Crystal; Symmetry; Case; observed; Functional; Remark; Result
hexagonal lanthanum(III) chloride; -; -1.5% biaxial strain in the (0001) plane; unstrained LaCl3 (P63/m): highest zone-centre phonon 217 cm⁻¹ (Raman scattering); PBEsol; without LO-TO splitting; top zone-centre optical mode 257 cm⁻¹
AuZr₂; #139; Ni_Au, 1 in 9; -; PBE; -; density of states N(E) averaged over approximately E_F ± 0.4 eV 0.688 states/eV per atom
ReMo₂Si₆; #139; -; -; r2SCAN; -; "ρ 7.62 g/cc; energy above the lowest-energy combination of other phases 58 meV per atom; E_coh 5.59 eV atom⁻¹; Fermi-level density of states 0.25 per eV per atom"
ordered Zr₀.₅Ti₀.₅CrN₂; #123; 2 + 2 superlattice; -; PBE; -; "ρ 6.144 g/cc; average distance from each atom to its closest neighbor 2.101 Å; lattice parameter along the a axis 3.071 Å; unit-cell parameter c 17.14 Å; average distance between Ti and its 6 nearest neighbours 2.136 Å; average distance between Zr and its 6 nearest neighbours 2.188 Å"
α-MgH2; P42/mnm; -; -; LDA; without LO-TO splitting; top zone-centre optical mode 1504 cm⁻¹
B₂PN; #8; -; -; GFN1-xTB (tight binding); -; "Vickers hardness (empirical model) 27.09 GPa; longitudinal sound speed in the polycrystalline material 12.30 km s⁻¹; transverse wave speed c_T in a polycrystalline solid 7.595 km s⁻¹; Debye temperature derived from elastic moduli 1204 K"
B19 AuCd; Pmma; -; volume 18.27 Å³/atom (diffraction); PET-OMAD-S (machine-learned potential); -; atomic volume 18.2 Å3/atom
rocksalt titanium mononitride; -; +1% uniaxial strain along [111]; "unstrained TiN (cubic, Fm-3m): density 5.4 g/cm³ (293 K); unstrained TiN (fcc, Fm-3m): a = 4.24 Å (bulk)"; PBEsol; -; "lattice parameter along the a axis 4.211 Å; ρ 5.505 g/cc; average distance from each atom to its closest neighbor 2.105 Å; smallest first-neighbour distance of titanium 2.105 Å; distance from Ti to its farthest first-shell neighbor 2.105 Å; mean transverse normal strain -0.255 %"
GaPdO₂; #166; -; -; PBE; -; "ρ 7.37 g/cc; energy above the lowest-energy combination of other phases 35 meV per atom; E_coh 4.36 eV atom⁻¹; Fermi-level density of states 0.13 per eV per atom"
SnCeLi; #186; -; -; r2SCAN; -; total magnetic moment per atom 0.00 Bohr magnetons per atom
Sc₃AsO₆; #147; -; -; r2SCAN, of the electrons alone, at long wavelengths; -; "birefringence 0.148; optical refractive index 2.029"
ScNiSi2; Pnma; -; -; r2SCAN; -; "ρ 4.65 g/cc; energy above the lowest-energy combination of other phases 93 meV per atom; E_coh 5.18 eV atom⁻¹; Fermi-level density of states 0.34 per eV per atom"
AgAl2; I4/mmm; wavelength: 633, thickness: 10; -; PBEsol; -; "⟨σ_abs⟩/V over the 400–700 nm band for a small sphere in H₂O 6.3 μm² per μm³; ⟨σ_abs⟩/V over the 700–1350 nm band for a small sphere in H₂O 1.7 μm² per μm³; imaginary part of the interband dielectric function averaged over 800–2500 nm 27.4"
CuMgP; #194; -; -; PBEsol; -; atomic volume 15.3 Å3/atom
Zr₅Li₂S₈; #12; -; -; r2SCAN, from the optical spectrum; -; intraband plasma energy ħω_p 2.59 eV
SnCuOs₂Sb₄; #121; -; -; r2SCAN; -; calculated band gap 0.00 eV
ordered BaHg₀.₅Zn₀.₅S₂; #4; -; -; r2SCAN; -; total magnetic moment per atom 0.00 Bohr magnetons per atom
CaCs₂GeBr₆; #186; -; -; r2SCAN+rVV10; -; "ρ 4.05 g/cc; E_coh 3.39 eV atom⁻¹"
AlBP₂; #115; at 20 GPa; -; PBEsol; -; lowest Γ-point phonon frequency excluding acoustic modes (imaginary reported as negative) 123.0 cm⁻¹
YSc5Al2; Amm2; -; -; PBE; -; "maximum local magnetic moment 0.16 μB; saturation magnetic polarisation J_s 0.08 T; absolute DOS spin polarization at E_F 18 %; energetic preference for ferromagnetism over the lowest-lying alternative ordering 1 meV per magnetic atom"
Hg in 10 nm of Ga18In18N36; -; -; -; VASP (PBE+U); -; "level position in the gap, E_t − E_VBM 0.7218 eV; classical barrier for electron capture 0.284 eV; log₁₀ of the Shockley-Read-Hall (SRH) carrier lifetime -6.50 s"
beta-silicon carbide; -; -; bulk modulus 220 GPa (β); PBEsol; -; B_0 221 GPa
half-Heusler SnIrTi; -; -; -; PBE; -; "maximum local magnetic moment 0.19 μB; saturation magnetic polarisation J_s 0.07 T; absolute DOS spin polarization at E_F 8 %; energetic preference for ferromagnetism over the lowest-lying alternative ordering 0.5 meV per magnetic atom"
rubidium zirconate (Rb₂ZrO₃); #63; -; -; HSE06; -; calculated band gap 5.09 eV
CuBaGeF; #129; wavelength: 633, thickness: 10; -; PBEsol, from the optical spectrum; -; intraband plasma energy ħω_p 3.89 eV
magnesium tungsten oxide (MgWO₄); #12; gap: G0W0; -; the Bethe-Salpeter equation (on r2SCAN's bands, from G0W0's gap); -; calculated optical gap (first bright exciton, based on the G₀W₀ band gap) 5.54 eV
GaKCs₂As₂; #72; -; -; rev-vdW-DF2; -; ρ 4.21 g/cc
CuI containing 10^16 Zn atoms/cm³, grown at 350 °C and anion richness 0.65 (0 = anion-poor, 1 = anion-rich); -; -; -; VASP (PBEsol with hybrid band edges); -; log10 of the p-type carrier density in 1/cm³ 19.00
BaSiOS₂; #40; -; -; r2SCAN+rVV10; -; E_form -2.20 eV atom⁻¹
antifluorite lithium telluride; #225; -; -; PBEsol; -; "VRH Poisson's ratio 0.219; longitudinal sound speed in the polycrystalline material 3.863 km s⁻¹; transverse wave speed c_T in a polycrystalline solid 2.317 km s⁻¹; Debye temperature derived from elastic moduli 271.0 K"
PbSrSe₂; #166; Hᵢ; -; the study of a defect (r2SCAN+rVV10, against HSE06's band edges); -; "defect formation energy (DFE) with E_F at the center of the band gap, under defect-favoring growth conditions 1.89 eV; E_f(H_i⁺, E_F = E_VBM) 0.84 eV"
lithium gallium telluride (LiGaTe₂); #92; -; LiGaTe2 (I-42d): band gap 2.41 eV; HSE06; -; calculated E_g^dir 2.48 eV